a learned potential, which relaxed it where DFT didn't predicts that tetragonal LaTaF8 (P422) has an equilibrium volume predicted by a machine-learned interatomic potential of 12.31 A^3/atom, a formation energy from geometry optimization with a machine learning interatomic potential alone of -3.793 eV/atom and an E_hull (ML potential only, no DFT relaxation) of 5 meV/atom.
DFT-r2SCAN gives orthorhombic MgB4C2N2 (P2_12_12) a formation energy per atom of -0.7 eV/atom.
PET-OMat-S (machine-learned potential) gives cubic boron phosphide (-1% uniaxial strain along [111]) a cell volume per atom of 12 A^3/atom. Experimentally, unstrained BP (F-43m) has a volume of 11.77 Å³/atom (diffraction).
DFT-r2SCAN predicts that monoclinic CuBe2F6 (C2/m) has a theoretical density of 2.71 g/cm³, an energy above the lowest-energy combination of other phases of 61 meV/atom and a cohesive energy of 4.75 eV/atom.
r²SCAN+rVV10 gives KCoC4O4 (R3) a cell volume per atom of 20 A^3/atom. In experiments on KCoC4O4 (C2/c), the volume is 17.84 Å³/atom (diffraction).
DFT-PBEsol predicts that wurtzite gallium nitride (P6_3mc) (-1.5% biaxial strain in the (0001) plane) has a lowest ω_opt(Γ) (< 0 if imaginary) of 134.1 1/cm, an average κ_L at 300 K of 249.7 W/mK, a κ_L (⊥ c, 300 K) of 250.8 W/mK, a c-axis lattice thermal conductivity at 300 K of 247.5 W/mK and an average κ_L at 300 K (isotopically pure) of 334.5 W/mK. Experimentally, GaN (P63mc) has a thermal conductivity of 2 W/(cm K) (single crystal, 1e+18 carriers per cm³, in the basal plane, 298 K, n-type, laser flash) and a thermal conductivity of 2 W/(cm K) (single crystal, 1e+18 carriers per cm³, along c, 298 K, n-type, laser flash). Experimentally, unstrained GaN (hexagonal, P63mc) has a thermal conductivity of 210 W/(m K).
self-consistent phonons (a learned potential corrected by r²SCAN+rVV10, on DFT's structure as the potential relaxed it when warm) gives tetragonal RbCaSb (P4/nmm) (temperature: 300) a static ω_min in the supercell (SCPH, r2SCAN-corrected ML potential, T = 300 K) of 20 1/cm, a lowest static phonon frequency among unit-cell-doubling modes at 300 K from SCPH using an r²SCAN-corrected interatomic potential of 20 1/cm, a static frequency of the lowest Γ-point optical phonon at 300 K from SCPH with an r2SCAN-corrected potential of 48 1/cm, a static ω of the lowest optical phonon at Γ (if polar, T = 300 K, SCPH, r²SCAN-corrected ML potential) of 48 1/cm, a σ^A (300 K, SCPH, r²SCAN+rVV10-corrected ML potential) of 0.21 and a V(300 K) from SCPH with an ML potential corrected to r²SCAN of 41.05 A^3/atom.
DFT-PBEsol predicts that fergusonite LaNbO4 (C2/c) has a shortest La–X distance (X in the first shell) of 2.423 Å and a longest La bond length in the first coordination shell of 2.544 Å.
DFT-PBEsol gives face-centered cubic aluminum (at 5 GPa) an a-axis length of 3.943 Å, a theoretical density of 2.923 g/cm³, a mean distance to the closest neighbouring atom of 2.788 Å, a shortest Al–X distance (X in the first shell) of 2.788 Å, a longest Al bond length in the first coordination shell of 2.788 Å and a (V − V_0)/V_0 of -5.220 %. In the lab, Al (fcc, Fm-3m) at ambient pressure shows a = 4.04 Å (298 K) and a density of 2.7 g/cm³.
DFT-HSE06 gives orthorhombic K2HgTiO4 (Amm2) a calculated bandgap of 2.5 eV.
DFT-r2SCAN gives gamma-CuTi-type ZrAg (at 9 GPa) an electronic density of states near the Fermi level (within about 0.2 eV) of 0.503 states/eV per atom, a mean Fermi speed of 5.414 10⁵ m/s, a free-carrier plasma energy averaged over all directions of 4.779 eV, a bare in-plane plasma frequency ω_p,ab of 4.914 eV, a c-axis unscreened plasma energy of 4.498 eV and a directionally averaged resistivity–mean free path product of 12.60 10⁻¹⁶ Ω m².
DFT-r2SCAN gives orthorhombic BaNiAs2 (Pmma) a magnetic moment of 0.0 μB per atom.
DFT-PBEsol gives tetragonal ZrTaC2 (P4/mmm) (1 + 1 superlattice) (remark: doubtful) a ρ_ph(300 K) in the ab plane of 18.25 μΩ cm.
MEAM (force field) gives rock-salt titanium carbide (Fm-3m) (at 12 GPa) a cell volume per atom of 10 A^3/atom. When TiC (Fm-3m) at ambient pressure is measured, the volume is 10.13 Å³/atom (diffraction).
DFT-r2SCAN gives tetragonal Cs2ClF (P4/mmm) a magnetic moment of 0.0 μB per atom.
DFT-HSE06 gives antiperovskite lithium oxybromide (Pm-3m) a calculated minimum direct energy gap of 5.89 eV.